PBEsol run on GaAlO3 (R32) finished: lowest zone-centre optic mode frequency (negative when imaginary) = 191.2 1/cm, direction-averaged lattice contribution to the thermal conductivity at room temperature = 14.07 W/(m·K), lattice thermal conductivity perpendicular to the c axis at room temperature = 13.47 W/(m·K), κph ∥ c at room temperature = 15.26 W/(m·K), orientation-averaged phonon thermal conductivity at room temperature for isotopically pure material = 14.17 W/(m·K)
WC run on BaPdP (P63/mmc) finished: lowest zone-centre optic mode frequency (negative when imaginary) = 68.33 1/cm
HSE06 run on As4Ba3In2 (C2/m) finished: computed widest band gap in the vicinity of the Fermi level = 0.564 eV, computed occupied-unoccupied gap = 0.564 eV
r2SCAN + SOC run on half-Heusler TiIrAs (F-43m), holes (remark: The undoped crystal's own electrons and holes change the coefficient by 10 μV/K or more up to 10¹⁸ per cm³ at 900 K, and the second set's often at heavier doping and lower temperature too. Those values hang on the gap, and on giving electrons and holes the same relaxation time. r2SCAN usually makes a gap too narrow. HSE06 gives these bands a gap of 1.42 eV) finished: maximum power factor per unit relaxation time (PF/τ) for Seebeck magnitudes ≥ 100 μV/K at room temperature = 7.9 ×10¹⁰ W/(m K² s)
r2SCAN run on AgCu2PSe4 (I-42m) finished: computed band gap Eg = 0.5 eV
r2SCAN run on F2HLi (R-3m) finished: optical permittivity ε_opt = 1.88, ionic dielectric constant = 8.98, refractive index n = 1.37, birefringence δ = 0.096, optical reflectivity at photon energies below Eg = 0.024, electronic polarizability volume = 1.79 Å³ per formula unit [measured: refractive index = 1.319 (at 589 nm, middle principal value)]
HSE06 + SOC run on As2Ru3Ti2 (R3m), free holes finished: maximum S²σ/τ at room temperature = 8.4 ×10¹⁰ W/(m K² s), maximum S²σ/τ at 600 K = 26 ×10¹⁰ W/(m K² s), maximum S²σ/τ at 900 K = 47 ×10¹⁰ W/(m K² s)
r2SCAN+D3(BJ) run on Cl3IPt (C2/m) finished: average volume per atom = 25 Å³/atom
r2SCAN run on Au3Ge2 (P-1) finished: dNN(Au–Ge) = 2.55 Å
r2SCAN+rVV10 run on BaBr4Rb2 (I-42d) finished: ρ = 4.24 g/cc, formation energy ΔEcp relative to the most competing phases = -3 meV per atom, cohesive energy of the solid = 3.64 eV/atom
PET-OMat-S (machine-learned potential) run on HgTe2Zn (Pmn21) finished: average volume per atom = 33 Å³/atom
r2SCAN + SOC run on rhombohedral Al4C3 (R-3m), electrons finished: maximum S²σ/τ at room temperature = 20 ×10¹⁰ W/(m K² s), maximum S²σ/τ at 600 K = 46 ×10¹⁰ W/(m K² s), maximum S²σ/τ at 900 K = 68 ×10¹⁰ W/(m K² s)
r2SCAN + SOC run on NaBH4 (P42/nmc), electrons finished: S at carrier concentration 1e+18 cm⁻³ and T = 300 K = -488 μV/K, S at carrier concentration 1e+19 cm⁻³ and T = 300 K = -294 μV/K, S at carrier concentration 1e+20 cm⁻³ and T = 300 K = -134 μV/K, S at carrier concentration 1e+21 cm⁻³ and T = 300 K = -55 μV/K
r2SCAN+rVV10 run on glassy titanium niobium zirconium silicon oxide (Ti0.3Nb0.27Zr0.24Si0.19O2.135) (remark: a learned potential made the glass) finished: mass density = 4.187 g/cc, E-modulus = 94.019 GPa, average cation coordination = 5.476, avg. bond length = 1.952 Å, formation energy per atom = -3.171 eV/atom
r2SCAN run on MoNi2Pt2 (C2/m) finished: computed electronic band gap Eg with SOC included = 0.00 eV
r2SCAN+rVV10 and r2SCAN run on HgCdTe2 (Cm) finished: directionally averaged high-frequency permittivity = 10.11
r2SCAN + SOC run on Pt2S3 (R-3m) (remark: The undoped crystal's own electrons and holes change the coefficient by 10 μV/K or more up to 10²¹ per cm³ at 300 K, up to 10²¹ at 600 K and up to 10²¹ at 900 K, and the second set's often at heavier doping and lower temperature too. Those values hang on the overlap, and on giving electrons and holes the same relaxation time. r2SCAN can close a real gap. HSE06 gives these bands no gap) finished: thermoelectric power of the undoped crystal at 600 K with density-of-states scattering = 15 μV/K
HSE06 run on MnNi7 (Fm-3m), at 16 GPa finished: N(E) within ~0.2 eV of EF = 0.376 states/eV per atom, spin polarization near the Fermi level = -40.45 %, highest spin moment of any atom = 3.806 μ_B
HSE06 run on Br6K2Os (C2/m) finished: computed lowest direct bandgap = 1.50 eV
PBEsol run on Mn3N2 (I4/mmm), biaxially strained by +1% in the (001) plane (remark: not the ground state) finished: E_strained − E_unstrained = 2.337 meV per atom, avg. in-plane stress (+ = tension) = 4.196 GPa
r2SCAN run on Al2Pd2ScZn (P-3m1) finished: reflectance at 450 nm = 44 %, reflectance at 550 nm = 52 %, reflectance at 633 nm = 63 %, reflectance at 650 nm = 64 %
r2SCAN run on Al35N36Nb (P3m1) finished: formation energy = -1.6 eV/atom
r2SCAN run on MnSi3V4 (I4/mcm) finished: mean net atomic charge of V from Bader analysis = 0.82 e, mean net atomic charge of Mn from Bader analysis = 0.15 e, mean net atomic charge of Si from Bader analysis = -1.14 e
HSE06 run on AlAs (F-43m), N_i migration, zinc-blende, q=0, unpaired electrons: 1 finished: migration barrier in all three dimensions = 1.81 eV
HLE17 run on β-N4Sn3 (remark: doubtful) finished: reciprocal of the direction-averaged inverse hole effective mass = 3.412 m_e
r2SCAN run on Cr2GeMnN (I4/mcm) finished: Cr 3d contribution to N(EF) in states per eV per Cr atom = 0.87, Mn 3d contribution to N(EF) in states per eV per Mn atom = 0.45, Ge 4s contribution to N(EF) in states per eV per Ge atom = 0.012, Ge 4p contribution to N(EF) in states per eV per Ge atom = 0.21, N 2p contribution to N(EF) in states per eV per N atom = 0.066
optB88-vdW run on CuPd2Sn (P4/mmm), under an applied pressure of 6 GPa finished: average volume per atom = 16 Å³/atom
r2SCAN run on Ga3Al2NSb4 (R3m) finished: lowest zone-centre optic mode frequency (negative when imaginary) = -99.77 1/cm
r2SCAN run on Mo5Ti3 (Im-3m) finished: N(E) within ~0.4 eV of EF = 1.188 states/eV per atom
r2SCAN run on B4CrU (Pbam) finished: ωp = 1.87 eV, RMS Fermi velocity = 1.76 ×10⁵ m/s, ρλ = 26.1 ×10⁻¹⁶ Ω m², min. plasma freq. = 1.82 eV, ħω_p (max) = 1.95 eV, product of resistivity and electron mean free path along the most favourable axis = 25.2 ×10⁻¹⁶ Ω m²
GAM run on Cu3Au-type GeMn3, ε_biax = +1.6% in the (111) plane, all other strains zero finished: N(E) within ~0.2 eV of EF = 1.161 states/eV per atom, average Fermi velocity = 2.867 10⁵ m/s, spin polarization near the Fermi level = -61.90 %, highest spin moment of any atom = 3.709 μ_B, E_strained − E_unstrained = 2.378 meV per atom, avg. in-plane stress (+ = tension) = 2.273 GPa [measured: unstrained GeMn3 (Pm-3m): ordered moment = 0.87 μB (powder, for Mn, saturation magnetisation per Mn)]
r2SCAN+rVV10 run on C5H4CoNO3P (P21/c) finished: incompressibility = 25 GPa